Calculated properties

With r2SCAN+rVV10, we obtain for orthorhombic ThS3 in Cmcm, No. 63 a dNN(S–S) of 2.10 Å and a shortest Th–S distance of 2.84 Å.
Calculations on orthorhombic Al3Ag(010) in Pmmn, No. 59 (4.0 Å slab) with mTASK yield a work function Φ of 4.26 eV.
Calculations on hexagonal NaBrF2 in P6_3/mmc, No. 194 with PET-MAD-S 1.6+D3(BJ) (machine-learned potential) yield a wavenumber of the lowest-lying optical phonon at the Brillouin zone centre (negative if imaginary) of -46.89 cm^-1.
Calculations on tetragonal MoW6 in I4/mmm, No. 139 with EAM (force field) yield an elastic stiffness c44 of 151.9 GPa, a Poisson's ratio (Hill) of 0.283, a polycrystalline longitudinal sound velocity of 5.292 km/s, a transverse elastic wave velocity in the polycrystal of 2.913 km/s and a ΘD (elastic) of 384.6 K.
With HSE06 hybrid DFT, we obtain for Sr2GeO4 in Fddd a calculated minimum direct band gap of 5.35 eV and a bandgap calculated with spin–orbit coupling (SOC) of 5.23 eV.
With DFT-LDA, we obtain for the (010) surface of RuAl2 in Fddd (12.0 Å film) (remark: doubtful: it includes the strain energy of another functional's geometry) a surface energy σ of 2.68 J m⁻².
Calculations on Cmc21 SrBi2Ta2O9(110) on P63/mmc MoSe2(0001) with r2SCAN+rVV10 with HSE06 band edges yield a VBO (film relative to the substrate) of -1.83 eV and a CBO (film relative to the substrate) of 0.507 eV.
Calculations on monoclinic Si2H8N2 in P2_1/c, No. 14 (at a pressure of 2 GPa) with HSE06+D3 yield a mean atomic volume of 9.2 Å³ per atom.
With Boltzmann equation in PET-MAD, on a structure that the potential relaxed and DFT didn't, we obtain for hexagonal SnKN in P6_3mc, No. 186 (temperature: 300) an orientationally averaged κph at T = 300 K from the BTE with MLIP force constants of 13.35 W m⁻¹ K⁻¹, a phonon thermal conductivity in the direction of highest conductivity at 300 K from Boltzmann transport calculations with an ML potential of 18.55 W m⁻¹ K⁻¹, a lowest directional lattice thermal conductivity at 300 K from the Boltzmann transport equation with a machine-learning interatomic potential of 2.95 W m⁻¹ K⁻¹, a max-to-min anisotropy ratio of the phonon thermal conductivity at 300 K from BTE calculations with a machine-learned force field of 6.28, an isotopically pure mean κL at 300 K (MLIP, BTE) of 14.78 W m⁻¹ K⁻¹ and a mean ratio of phonon linewidth to phonon frequency at 300 K from the Boltzmann equation with MLIP force constants of 0.80 %.
When TiPbO3 (P4mm) is measured, the thermal conductivity is 5.03 W/(m K) (300 K). With r2SCAN meta-GGA, we obtain for tetragonal perovskite TiPbO3 (for T = 300 K) an a-axis lattice thermal conductivity of 6.7 W m⁻¹ K⁻¹, a κL,b of 6.7 W m⁻¹ K⁻¹ and a κL along c of 3.7 W m⁻¹ K⁻¹.
With r2SCAN meta-GGA, we obtain for orthorhombic Co2FeGe2(001) in Pmma, No. 51 (outermost layer Ge, subsurface Co) a work function Φ of 4.75 eV.
Calculations on Cr(100)/MoSi2N4 monolayer with r2SCAN+rVV10 with HSE06 band edges (remark: this method failed a lab check: a barrier's change between two contacts, against spectra) yield an n-type barrier height of -0.00979 eV and a p-type barrier height of 2.39 eV.
With r2SCAN meta-GGA, we obtain for triclinic UCr3Na4O14 in P-1, No. 2 a Vzz(U) of 100 ×10²¹ V/m² and an asymmetry parameter of the electric field gradient at U of 0.11.
Calculations on triclinic BiPbAg2F8 in P-1, No. 2 with r2SCAN meta-GGA yield an average Ag Bader charge of 1.06 e, an average Pb Bader charge of 1.64 e, an average Bi Bader charge of 2.27 e and an average F Bader charge of -0.75 e.
With DFT (PBEsol), we obtain for tetragonal ZnMnGe in P4/nmm, No. 129 (remark: not the ground state) a density of states N(E) averaged over approximately EF ± 0.2 eV of 0.576 states/eV per atom, a spin polarization near the Fermi level of -15.42 % and a largest on-site spin moment of 1.988 μB.
With HSE06 + SOC, we obtain for tetragonal Ca2Ba2Sb2O in I4/mmm, No. 139 an intrinsic Saa(600 K) of -24 μV/K, an intrinsic Saa(900 K) of -36 μV/K, an intrinsic Scc(600 K) of -396 μV/K and an intrinsic Scc(900 K) of -313 μV/K.
With r2SCAN meta-GGA, we obtain for orthorhombic Ir3Ni in Imm2, No. 44 an average atomic basin volume of nickel from Bader analysis of 9.7 Å^3 and an average atomic basin volume of iridium from Bader analysis of 14.8 Å^3.
Calculations on orthorhombic Cu2Ba2O5 in Pna2_1, No. 33 with r2SCAN+U yield a ΔEf of -1.74 eV per atom.
As measured, WO3 (P21/c) has a surface electron affinity of 6.4 eV. With r2SCAN+rVV10, we obtain for orthorhombic WO3(010) in Pnma, No. 62 a surface semi-local DFT ionization potential (IP) of 9.00 eV and a surface semi-local DFT electron affinity (EA) of 7.24 eV.
With r2SCAN meta-GGA, we obtain for orthorhombic RhNiLa in Imma, No. 74 a spectral position of the reflectivity minimum of 480 nm and a reflectance at the dip of 50 %.
With r2SCAN meta-GGA, we obtain for orthorhombic MoRb2O2F4 in Cmc2_1, No. 36 an energy separation between the two highest valence bands of 0.00 eV.
With PET-OMat-S (machine-learned potential), we obtain for rhombohedral WZn2MgO6 in R3, No. 146 a mean atomic volume of 11.2 Å³ per atom.
With vdW-DF3-opt1, we obtain for monoclinic Ti3Hf3Y4O18 in Cm, No. 8 (remark: doubtful) a hole effective mass (harmonic mean over directions) of 1.400 m_e.
With r2SCAN+rVV10, we obtain for trigonal Sr2CN2F2 in P-3m1, No. 164 a mean atomic volume of 16.6 Å³ per atom.